DFT results

monoclinic V2In2O7 in Cm, start: HSE06 / spin-polarised G0W0@HSE06 (with r2SCAN+U's spin-orbit coupling added) / QP band gap E_g (G0W0/HSE06, with SOC): 2.52 eV / conduction band edge spin splitting (HSE06+G0W0 with SOC): 0.35 eV / energy of the lowest unoccupied d state above the CBM (G0W0 on HSE06, with SOC): 0.00 eV
CdReO4I in C2/m / r²SCAN / ΔE_hull: 14 meV per atom / atomization energy per atom: 4.52 eV atom⁻¹ / theoretical density: 4.99 g/cc / formation energy per atom including spin-orbit coupling: -1.473 eV atom⁻¹
hexagonal Mo3Zn2O8 in P6_3mc, temperature: 900, bands: hse06, carriers: electrons, doping: 19 / AMSET without the carriers' screening of phonons (r2SCAN's bands fitted to HSE06's, with spin-orbit coupling) / AMSET-predicted Seebeck coefficient α at 900 K for 10¹⁹ cm⁻³ electron doping: -638 μV/K / peak n-type thermoelectric power factor S²σ at 900 K from AMSET: 1.2 μW/(cm K²) / maximum n-type power factor along the best axis at 900 K (AMSET): 1.6 μW/(cm K²) / ratio of the maximum n-type power factor along the best axis to the worst-axis power factor at the same carrier concentration (AMSET, 900 K): 5.8 / peak dimensionless figure of merit for electron carriers at 900 K with an assumed phonon thermal conductivity κ_ph: 0.11
CaTlSeCl in R3m, on the lattice of CaTlSeBr / rVV10 (remark: without LO-TO splitting) / top zone-centre optical mode: 207 cm⁻¹
tetragonal AlAu2LaGe in P4/nmm / r²SCAN / Drude plasma energy ħΩ_p: 4.78 eV / RMS Fermi velocity: 7.38 ×10⁵ m/s / ρλ: 17.2 ×10⁻¹⁶ Ω m² / lowest free-carrier plasma energy: 4.40 eV / largest intraband plasma frequency: 4.96 eV / product of bulk resistivity and mean free path (ρ_0λ) along the optimal axis: 15.7 ×10⁻¹⁶ Ω m²
triclinic PtKS2O9 in P-1 / r²SCAN / saturation magnetic polarisation J_s: 0.025 T / Fermi-level spin polarization: 84 %
Tl2Y2Te3Se in P3m1 / r2SCAN+rVV10 / Bader volume averaged over Tl sites: 32.2 Å^3 / Bader volume averaged over Y sites: 16.2 Å^3 / Bader volume averaged over Te sites: 42.8 Å^3 / Bader volume averaged over Se sites: 36.4 Å^3
LiMn2Fe2(PO4)4 in Pm / r2SCAN+U / ΔE_hull: 26 meV per atom / theoretical density: 3.55 g/cc
monoclinic Sn2BaO3 in C2/c, O self-interstitial / r2SCAN with HSE06 band edges (remark: further charges may be stable) / ZPL (h⁺ capture at q = -2): 0.98 eV / Franck-Condon shift d_FC for capture of a hole by a center of charge -2: 0.52 eV / average phonon energy ⟨ħω⟩ for hole trapping at a defect of charge -2: 22 meV / lower-bound Huang-Rhys factor for capture of a hole by the defect with charge -2: 23.7 / classical hole capture barrier (q = -2): 0.10 eV / emission maximum assuming radiative hole capture by a center of charge -2: 0.46 eV
zinc-blende ZnS, zinc–sulfur divacancy (V_Zn–V_S) / HSE (remark: the host may rearrange around v_S–v_Zn(+2); shallow levels aren't counted) / max. stable charge state: 2 e
orthorhombic PdTaP2 in Pnma / r²SCAN / DOS(E_F): 0.26 per eV per atom
Li2CdSiS4 in Pmn21, at 300 K / r²SCAN / intragranular κ_lat along the a axis (grain size 100 nm): 3.0 W m⁻¹ K⁻¹ / lattice contribution to the thermal conductivity along b within one grain of size 100 nm: 1.5 W m⁻¹ K⁻¹ / lattice contribution to the thermal conductivity along c within one grain of size 100 nm: 2.5 W m⁻¹ K⁻¹
trigonal SnTl2TeO6 in P-31c / r2SCAN+rVV10 / conduction-band effective mass: 1.40 m₀
orthorhombic ScCuBaS3 in Cmcm / AMSET without the carriers' screening of phonons (r2SCAN's bands fitted to HSE06's, with spin-orbit coupling) / polar optical phonon (POP) fraction of intrinsic electron scattering at 600 K: 100 % / ratio of the maximum n-type power factor along the best axis to the worst-axis power factor at the same carrier concentration (AMSET, 600 K): 4.1 / maximum n-type power factor along the best axis at 600 K (AMSET): 7.4 μW/(cm K²) / σ (AMSET, n_e = 10¹⁹ cm⁻³, T = 600 K): 15 S/cm / μ_n from AMSET at 600 K and 10¹⁹ electrons/cm³: 10 cm² V⁻¹ s⁻¹
perovskite potassium cobalt trifluoride in Pm-3m / rev-vdW-DF2 / mean atomic volume: 13.4 Å3/atom; vs measured: volume = 13.49 Å³/atom (diffraction)
orthorhombic MgY2BaO5 in Immm / r²SCAN / low-frequency dielectric constant: 22.8